DFT results

In3GaSe3S [Cm], +1% biaxial strain in the (100) plane by r²SCAN+D3(BJ) -> volume per atom 27.9 Å3/atom
AuAsAt [P-1] by r²SCAN+rVV10 -> volume per atom 31.2 Å3/atom
CuO5RuSr [C2/c] by r2SCAN meta-GGA -> volume per atom 12.6 Å3/atom
Cu6Pd2Pt [C2/m] by EAM (force field) -> volume per atom 12.6 Å3/atom
CeN3Tb2 [P-3m1] by r2SCAN meta-GGA -> volume per atom 15.4 Å3/atom
CaH2 [Fm-3m], relaxed from Pa-3 by DFT (PBEsol) -> volume per atom 12.9 Å3/atom; vs lab value: CaH2 (Pnma): volume 12.23 Å³/atom (293 K, diffraction)
Cu7S4 [P-43m] by r2SCAN meta-GGA -> volume per atom 14.8 Å3/atom; vs lab value: Cu7S4 (Pnma): volume 15.48 Å³/atom (diffraction)
AlIn3Sn2S2 [C2] by HSE06 hybrid DFT -> volume per atom 29.4 Å3/atom
VWIr4 [P2/m], 1 + 1 superlattice by PET-OMAD-S (machine-learned potential) -> volume per atom 14.1 Å3/atom
La7Pt2S2 [Imm2] by r2SCAN meta-GGA -> volume per atom 28.5 Å3/atom
Cu4SiP8 [I41/a] by r2SCAN meta-GGA -> volume per atom 16.3 Å3/atom
Nd2O6Rb3Y [C2/m] by r2SCAN meta-GGA -> volume per atom 18.3 Å3/atom